Computed values

With PET-MAD-S 1.6 (machine-learned potential), we obtain for RhSn2 in Fm-3m, No. 225 (remark: without LO-TO splitting) a top optical phonon of 163 cm⁻¹.
With r²SCAN+U, we obtain for FeTiF6 in P-1, No. 2 (remark: without LO-TO splitting) a top optical phonon of 633 cm⁻¹.
With r2SCAN, we obtain for gamma-CuMoO4 in P-1 (remark: without LO-TO splitting) a top optical phonon of 972 cm⁻¹.
Calculations on CBrN in Pmmn (at 4 GPa) with rVV10 (remark: without LO-TO splitting) yield a top optical phonon of 2175 cm⁻¹. Experiment gives CBrN (Pmmn) at ambient pressure a highest zone-centre phonon of 2190 cm⁻¹ (polycrystal, 78 K, Raman).
With r2SCAN, we obtain for gadolinium tantalate (GdTaO4) in P2/c, No. 13 ((001) biaxial strain, ε = +1%) (remark: without LO-TO splitting) a top optical phonon of 799 cm⁻¹.
Calculations on 2H-ScCuO2 in P63/mmc (+2.25% shear strain between [0001] and [11-20]) with PBEsol (remark: without LO-TO splitting) yield a top optical phonon of 740 cm⁻¹.
With HSE06, we obtain for α-silver gallium oxide (+2% [11-20] uniaxial strain, lateral dimensions fixed) (remark: without LO-TO splitting) a top optical phonon of 663 cm⁻¹. As measured, unstrained AgGaO2 (3-layer polytype, R-3m) has a highest zone-centre phonon of 674 cm⁻¹ (powder, Raman).
Calculations on calcium hypophosphite (Ca(H2PO2)2) in C2/c, No. 15 with r²SCAN+rVV10 (remark: without LO-TO splitting) yield a top optical phonon of 2433 cm⁻¹.
With PET-OMat-S (machine-learned potential), we obtain for CeLiGe in P63/mmc, No. 194 (remark: without LO-TO splitting) a top optical phonon of 411 cm⁻¹.
Calculations on Ti3Au2NiGaAl2 in Amm2, No. 38 with PBEsol (remark: without LO-TO splitting) yield a top optical phonon of 330 cm⁻¹.
Calculations on rock salt europium(II) selenide with PBE+D3 (remark: without LO-TO splitting) yield a top optical phonon of 148 cm⁻¹. Measurements on EuSe (Fm-3m) find a zone-centre TO phonon of 127.8 cm⁻¹ (cubic, 300 K, IR measurement).
Calculations on TiS in P63/mmc (+1.5% shear strain between [11-20] and [1-100]) with LDA (remark: without LO-TO splitting) yield a top optical phonon of 371 cm⁻¹.
Calculations on KSrCO3F in P-6m2 (-1% biaxial strain in the (0001) plane) with PBEsol (remark: without LO-TO splitting) yield a top optical phonon of 1436 cm⁻¹.
With MACE-MPA-0 (machine-learned potential), we obtain for Ni8Cd in I4/mmm, No. 139 (remark: without LO-TO splitting) a top optical phonon of 249 cm⁻¹.
With PBEsol, we obtain for CsCdSb in P4/nmm, No. 129 (remark: without LO-TO splitting) a top optical phonon of 138 cm⁻¹.
Calculations on Zn3Be3Se5Te in P3m1, No. 156 with r2SCAN (remark: without LO-TO splitting) yield a top optical phonon of 549 cm⁻¹.
With PET-OMat-S (machine-learned potential), we obtain for SrMg2Ni in Cmcm, No. 63 (remark: without LO-TO splitting) a top optical phonon of 253 cm⁻¹.
Calculations on ScAlN2 in P4/nmm, No. 129 (under 3 GPa pressure) with PBEsol (remark: without LO-TO splitting) yield a top optical phonon of 781 cm⁻¹.
Calculations on TaW2MoP4 in Amm2 with PBEsol (remark: without LO-TO splitting) yield a top optical phonon of 447 cm⁻¹.
Calculations on CaGa2Se2Te2 in Cccm with r2SCAN (remark: without LO-TO splitting) yield a top optical phonon of 268 cm⁻¹.
With r2SCAN, we obtain for Ag6SbAsS6 in R3, No. 146 (remark: without LO-TO splitting) a top optical phonon of 359 cm⁻¹.
Calculations on Mg3Hg3Se2Te4 in P3m1, No. 156 with MACE-MPA-0 (machine-learned potential) (remark: without LO-TO splitting) yield a top optical phonon of 276 cm⁻¹.
With OFR2, we obtain for silicon (Si) (remark: without LO-TO splitting) a top optical phonon of 514 cm⁻¹. As measured, Si (Fd-3m) has a highest zone-centre phonon of 520.4 cm⁻¹ (diamond cubic, Raman spectroscopy).
With CHGNet 0.3.0 (machine-learned potential), we obtain for Ag6AsPS8 in Pm, No. 6 (uniaxial [100] strain of -1.6%) (remark: without LO-TO splitting) a top optical phonon of 386 cm⁻¹.